Simulation summary

| crystal | space group | lab value | theory | r2SCAN-calculated gap in the absence of spin-orbit effects [eV] |
|---|---|---|---|---|
| orthorhombic Ce2N4SrZn | No. 63 | - | r²SCAN | 1.40 |
| trigonal Fr3KO8Te2 | No. 164 | - | r²SCAN | 3.53 |
| orthorhombic BeCsCuS2 | No. 67 | - | r²SCAN | 1.99 |
| monoclinic C12H14Cl2N2Zn | No. 15 | - | r²SCAN | 4.13 |
| triclinic C16H14N6O | No. 2 | - | r²SCAN | 3.98 |
| Ba2LuNbO6 | Fm-3m | - | r²SCAN | 3.47 |
| orthorhombic PbRa3Se4 | No. 65 | - | r²SCAN | 2.52 |
| tetragonal AsKLi2O4 | No. 121 | - | r²SCAN | 5.01 |
| Cs3Sc3ZrS8 | R-3m | - | r²SCAN | 1.72 |
| trigonal CoO6TeY | No. 163 | - | r²SCAN | 2.36 |
| Ba2In2O5 | Pmm2 | Ba2In2O5 (Ima2): optical gap 2.94 eV (at an unstated temperature, by diffuse reflectance spectroscopy, on a polycrystal) | r²SCAN | 0.91 |
| tetragonal AlBaGaSe4 | No. 125 | - | r²SCAN | 2.38 |